When Ti5VC5 [C2/m] is calculated with r²SCAN, the field gradient Vzz (V) is -2.18 ×10²¹ V/m², the field gradient's asymmetry (V) is 0.97, the quadrupole coupling size (V) is 2.74 MHz and the highest NQR line (V) is 0.528 MHz.

When tetragonal Si1 Ta2 [I4/mcm, tetragonal] (uniaxial [100] strain of -1.2%) is calculated with HSE06, the lowest optical phonon at the zone centre (negative if imaginary) is 97.39 cm⁻¹.

We ran r2SCAN+U shifted to the HSE06 gap on KCo(SeO4)2 [C2/m] and found that its calculated onset above band gap is 0.09 eV, its onset of direct absorption at 10 per μm is 3.16 eV, its direct absorption at 589 nm is 0.00 per μm and its efficiency of an ideal solar cell 0.5 μm thick by direct absorption is 4.5 %.

When tetragonal C8 K1 O8 Y1 [P4/mcc, tetragonal] is calculated with r²SCAN, the electron mass (in the ab plane) is 1.4 m_e and the electron mass (along c) is 1.3 m_e.

When hexagonal Hf1 N2 Sc1 [P6$_3$/mmc, hexagonal] is calculated with r²SCAN (remark: the magnetic order is undecided), the magnetic moment is 0.1 μB per atom.

When monoclinic Ba1 O4 [C2/c, monoclinic] is calculated with r²SCAN (remark: has imaginary modes; without LO-TO splitting), the highest zone-center phonon is 1260 cm⁻¹.

We ran r²SCAN on beta′-MoO$_3$ [P2$_1$/c, monoclinic] (absolute temperature 300 K) and found that its median free path (heat carriers) is 8.7 nm, its median speed (heat carriers) is 3.0 km/s and its median lifetime (heat carriers) is 2.8 ps.

We ran r²SCAN on wurtzite BeSe [P6$_3$mc, hexagonal] (+4.5% shear, axes [1$\bar{1}$00] and [11$\bar{2}$0]) (remark: without LO-TO splitting) and found that its highest zone-center phonon is 561 cm⁻¹. Measurements on BeSe (F-43m) find a highest zone-centre phonon of 501 cm⁻¹ (film, Raman scattering).

When a Rb$_2$S(110) (Fm$\bar{3}$m)/CuInS$_2$(110) (I$\bar{4}$2d) junction is calculated with r2SCAN+rVV10 with HSE06 band edges, the valence offset (film less substrate) is -0.870 eV and the conduction offset (film less substrate) is 0.902 eV.

We ran r2SCAN+rVV10 on Cd2Sn2SbP3 [C2] (at 300 K) and found that its lattice thermal conductivity is 8.4 W/(m K), its isotopically pure lattice thermal conductivity is 8.6 W/(m K), its lattice thermal conductivity in 100 nm grains is 3.3 W/(m K), its lattice thermal diffusivity is 6.0 mm²/s, its isochoric heat capacity is 1.41 MJ/(m³ K) and its heat capacity weighted anharmonic linewidth percent of frequency is 0.83.

We ran r2SCAN+rVV10 on RbGaGeSe3 [Cmcm] and found that its band centre from the valence band top (filled shells, Ge 4s) is -6.73 eV, its electrons per atom (filled shells, Ge 4p) is 1.8, its electrons per atom (filled shells, Se 4p) is 4.6 and its band centre from the valence band top (filled shells, Se 4p) is -3.06 eV.

When Gd3ZnAlS7 [P63] is calculated with r²SCAN, the bulk over shear modulus is 1.76, the longitudinal sound speed is 4.45 km/s, the transverse sound speed is 2.53 km/s, the mean sound speed is 2.81 km/s, the Debye temperature is 301 K and the minimum lattice thermal conductivity is 0.69 W/(m K).

When a neutral interstitial O atom ($\mathrm{O_{i}}$) in triclinic Al5 As6 In1 [P1, triclinic] (36-atom supercell, referenced to the pure elements) is calculated with HSE06 (remark: doubtful: it includes the strain energy of another functional's geometry), the formation energy is -1.6 eV.

When monoclinic Cd1 K2 S4 Sn1 [C2, monoclinic] (+1.6% strain along [010], no Poisson relaxation) is calculated with r²SCAN, the static dielectric constant is 9.

When orthorhombic Cl5 Dy3 S2 [Pnma, orthorhombic] is calculated with r²SCAN, the distance to the next valence band is 0.00 eV.

When monoclinic Gd3 N1 O1 Se2 [C2/m, monoclinic] is calculated with r²SCAN, the Neel temperature is 13 K, the mean field temperature is 18 K, the Curie Weiss temperature is -28 K, the magnon bandwidth is 1.6 meV, the fastest magnon speed is 0.79 km/s and the slowest magnon speed is 0.41 km/s.

We ran r²SCAN on rhombohedral Mg2 Rh3 Sn2 [R3m, rhombohedral] and found that its nearest neighbours (Mg–Rh) is 2.65 Å and its nearest neighbours (Rh–Sn) is 2.66 Å.

When triclinic C$_{22}$H$_{14}$N$_4$O$_4$ [P$\bar{1}$, triclinic] is calculated with HSE06, the calculated band gap is 2.0 eV.

When tetragonal Mn1 Pd1 Pt1 [I4/mmm, tetragonal] is calculated with r²SCAN, the volume is 15 Å³ per atom.

When electron carriers in orthorhombic Ca1 Mg2 N4 W1 [Pmn2$_1$, orthorhombic] is calculated with HSE06 + spin-orbit coupling, the Seebeck coefficient at 600 K (doping 1e+18 per cm³) is -614 μV/K, the Seebeck coefficient at 600 K (doping 1e+19 per cm³) is -416 μV/K, the Seebeck coefficient at 600 K (doping 1e+20 per cm³) is -225 μV/K and the Seebeck coefficient at 600 K (doping 1e+21 per cm³) is -107 μV/K.

When cubic Ge1 Sb1 V6 [Pm$\bar{3}$, cubic] is calculated with r²SCAN, the plasma frequency is 2.85 eV, the rms Fermi velocity is 2.09 ×10⁵ m/s and the resistivity times mean free path is 14.4 ×10⁻¹⁶ Ω m².

When Sr4MnRuO8 [Cmmm] is calculated with r2SCAN+U shifted to the HSE06 gap, the calculated onset above band gap is 0.07 eV, the onset of direct absorption at 10 per μm is 2.59 eV, the direct absorption at 589 nm is 0.64 per μm and the efficiency of an ideal solar cell 0.5 μm thick by direct absorption is 22.2 %.

When tetragonal Ge2 Lu2 Mg1 [P4/mbm, tetragonal] is calculated with r²SCAN, the plasma frequency is 2.93 eV, the rms Fermi velocity is 5.49 ×10⁵ m/s, the resistivity times mean free path is 32.6 ×10⁻¹⁶ Ω m², the lowest plasma frequency is 2.57 eV, the highest plasma frequency is 3.53 eV and the resistivity times mean free path along best axis is 22.3 ×10⁻¹⁶ Ω m².

We ran r²SCAN on trigonal Fe1 K3 Np2 O9 [P$\bar{3}$m1, trigonal] and found that its volume is 14 Å³ per atom.